Simulation summary

When an interstitial copper atom (Cu$_{\mathrm{i}}$) in CaCN$_2$ (R$\bar{3}$m) is calculated with HSE06 hybrid DFT (remark: further charges may be stable), the transition level above valence band (+1/-1) is 3.64 eV and the transition level below conduction band (+1/-1) is 1.17 eV.
We ran HSE06 + SOC on Zn$_x$Cd$_{1-x}$Se (x = 0.375)/MgSe grown on Zn$_{0.375}$Cd$_{0.625}$Se(001) and found that its electron barrier from the first layer into the second is 1.052 eV, its hole barrier from the first layer into the second is 0.837 eV, its computed first layer's gap is 1.630 eV and its computed second layer's gap is 3.518 eV.
Experimentally, Li2MnP2O7 (P21/c) has a volume of 11.08 Å³/atom (295 K, diffraction). When Li$_2$MnP$_2$O$_7$ (P2$_1$/c) is calculated with r2SCAN+U, the volume is 11.1 Å³/atom.
We ran DD-RSH-CAM on Cu vacancy in La3CuGeSe7 (P63) (remark: further charges may be stable) and found that its transition level above valence band (+1/0) is 0.28 eV, its transition level below conduction band (+1/0) is 2.16 eV, its transition level above valence band (0/-1) is 0.38 eV and its transition level below conduction band (0/-1) is 2.06 eV.
We ran r2SCAN meta-GGA on the crystalline ReRu/a-HfO$_2$ interface, with 2 O/nm² at the interface (remark: a learned potential made the glass; this method failed its lab check) and found that its effective work function is 4.455 eV.
We ran r2SCAN meta-GGA on Ba$_3$Au$_2$Al$_7$ (R$\bar{3}$m) and found that its states at the Fermi level per eV per atom of its element (Ba 5d) is 0.52, its states at the Fermi level per eV per atom of its element (Au 5d) is 0.094 and its states at the Fermi level per eV per atom of its element (Al 3p) is 0.42.
When ZrTiSn (P4/nmm) is calculated with r2SCAN meta-GGA, the magnetisation is 0.19 T and the spin polarisation at Fermi level is 0.0 %.
When Y$_4$AgBiS$_8$ (R3m) is calculated with r2SCAN+rVV10, the energy above hull is 63 meV/atom, the cohesive energy is 5.17 eV/atom, the density is 4.24 g/cm³ and the formation energy with spin-orbit coupling is -1.742 eV/atom.
We ran r2SCAN meta-GGA on Li3Rh2Al4 (P-3m1) and found that its states at the Fermi level is 0.37 per eV per atom.
We ran HISS on MgHf$_4$In$_5$ (P4/mmm) and found that its density of states within about 0.2 eV of the Fermi level is 0.383 states/eV per atom.
We ran DFT (PBEsol) on a cobalt atom occupying an iron lattice site (Co$_{\mathrm{Fe}}$) in ordered K$_{1.5}$Na$_{0.5}$FeO$_4$ (P$\bar{3}$m1) (1-in-6 replacement) and found that its computed gap between filled and empty levels is 0.000 eV.
When RbLuO$_2$ (P6$_3$/mmc) is calculated with r2SCAN meta-GGA, the bulk modulus is 94 GPa.
When CaY$_2$Au$_3$In$_3$ (Amm2) is calculated with r2SCAN meta-GGA, the wavelength (dip in reflectance) is 490 nm and the reflectance (dip in reflectance) is 48 %.
We ran r2SCAN meta-GGA on Sc4Pd7Ga6 (Im-3m) and found that its quadrupole coupling size (Ga) is 2.08 MHz and its highest NQR line (Ga) is 1.04 MHz.
When O (P4$_2$/mnm) (at a pressure of 3 GPa) is calculated with r2SCAN+SOC, the largest spin moment on one atom is 0.830 μB and the largest orbital moment on one atom, in size is 0.001 μB.
When YTaO$_4$(001) surface (P2$_1$/c) (O-terminated, with O and YTa beneath, from the bulk band edges) is calculated with HSE06 hybrid DFT, the surface ionization energy is 7.34 eV.
When C$_8$H$_{12}$CoN$_2$O$_4$S (Pmc2$_1$) is calculated with r2SCAN+rVV10, the energy above hull is 163 meV/atom, the cohesive energy is 4.66 eV/atom and the density is 1.95 g/cm³.
When ordered Si$_{0.5}$Ge$_{0.3}$Sn$_{0.2}$ (Cm) (under uniaxial strain of -0.75% in the [001] direction) is calculated with r2SCAN meta-GGA, the lattice constant a is 13.41 Å, the lattice constant b is 4.044 Å, the lattice constant c is 9.827 Å, the density is 4.253 g/cm³, the mean distance to the nearest neighbour is 2.420 Å and the shortest distance from Sn to its first shell of neighbours is 2.583 Å.
When Rb3AgI2 (Immm) is calculated with HSE03, the lowest optical phonon at the zone centre (negative if imaginary) is 33.02 cm⁻¹.
When YBiTe$_3$(01$\bar{1}$8) surface (R3m) is calculated with r2SCAN+D4, the surface energy is 0.44 J/m2.
We ran r2SCAN meta-GGA on MnCoRuZn (F-43m) and found that its colour CIELAB (L*) is 81, its colour CIELAB (a*) is 0.00, its colour CIELAB (b*) is 2 and its colour CIELAB (C*) is 2.
We ran r2SCAN+rVV10 on Sr6AuAs2N (P21/c) and found that its nearest neighbours (Sr–N) is 2.56 Å, its nearest neighbours (Sr–Au) is 3.08 Å and its nearest neighbours (Sr–As) is 3.10 Å.
When Sc$_2$SeSF$_2$ (P2$_1$/m) (superlattice, 4/4 stacking) is calculated with DFT (PBEsol), the formation energy is -2.71 eV/atom.
We ran HSE06 hybrid DFT on Sr$_2$Cu(PO$_4$)$_2$ (C2/m) and found that its sizes of the largest moments within atomic spheres (Cu) is 0.76 μB.